{"formula": "h-BN", "sg": "P63/mmc", "case": "N vacancy", "xc": "HSE06 hybrid DFT", "total magnetization for charge state q = +1 [μ_B]": 0, "total magnetization for charge state q = 0 [μ_B]": 1, "total magnetization for charge state q = -1 [μ_B]": 0}
{"formula": "ZnTe", "sg": "No. 216", "case": "temperature: 300", "measured": "thermal conductivity = 18 W/(m K) (300 K)", "xc": "Boltzmann equation in r2SCAN+rVV10", "mean κ_lat at T = 300 K obtained by solving the phonon Boltzmann equation with r2SCAN force constants [W/(m K)]": 20.56, "300 K lattice thermal conductivity (LTC) in the lowest-κ direction from r2SCAN Boltzmann transport calculations [W/(m K)]": 20.56, "κ_L,max/κ_L,min at 300 K (r2SCAN, BTE)": 1.00, "r2SCAN+vdW average phonon linewidth-to-frequency ratio at 300 K [%]": 1.1, "off-diagonal share of the lattice thermal conductivity at 300 K from r2SCAN Boltzmann transport [%]": 0.71}